Simulation summary

According to DFT (PBEsol), Sc₂VPO₈ (No. 13) (2/2 superlattice) has a volume per atom of 11.0 Å³/atom.

At the DFT (PBEsol) level, TiNi₄In₃ (No. 139) shows a volume per atom of 14.3 Å³/atom.

According to DFT (r2SCAN), W2N (Pmmn) has a volume per atom of 12.1 Å³/atom.

At the DFT (r2SCAN) level, La₂YScS₄ (No. 10) shows a volume per atom of 22.3 Å³/atom.

According to PET-MAD-S 1.6 (machine-learned potential), Rb₂AsSnH (No. 11) has a volume per atom of 31.6 Å³/atom.

At the r2SCAN+rVV10 level, CsPbInCl6 (P312) (-0.8% uniaxial strain along [11-20]) shows a volume per atom of 35.8 Å³/atom.

At the r2SCAN+rVV10 level, C₁₀H₁₁ClO₄S (No. 4) shows a volume per atom of 9.9 Å³/atom.

According to DFT (r2SCAN), TmAg₂In (No. 225) has a volume per atom of 20.3 Å³/atom. Experiment gives it a volume of 20.24 Å³/atom (diffraction).

At the DFT (r2SCAN) level, Sr₂Pd₄Ga₃Sn (No. 115) shows a volume per atom of 20.7 Å³/atom.

According to DFT (r2SCAN), GdScO3 (Pnma) has a volume per atom of 12.5 Å³/atom. Measurements on it find a volume of 12.47 Å³/atom (diffraction).

According to DFT (r2SCAN), CsCl-type RhZn has a volume per atom of 13.3 Å³/atom.

At the DFT (r2SCAN) level, MoSb₂ (No. 36) shows a volume per atom of 21.8 Å³/atom.

At the DFT (r2SCAN) level, α-Si₃N₄ ((112̄0)-plane biaxial strain: +1.5%) shows a volume per atom of 10.7 Å³/atom. Measurements on unstrained Si3N4 (P31c) find a volume of 10.49 Å³/atom (diffraction).

At the r2SCAN+rVV10 level, InGa₂As₃ (No. 119) shows a volume per atom of 24.3 Å³/atom.

At the DFT (r2SCAN) level, Sn₂O (No. 166) shows a volume per atom of 31.8 Å³/atom.

At the PET-MAD-S 1.6 (machine-learned potential) level, SrAgO₂ (No. 12) (ε_[001] = -1.2%, uniaxial) shows a volume per atom of 15.3 Å³/atom.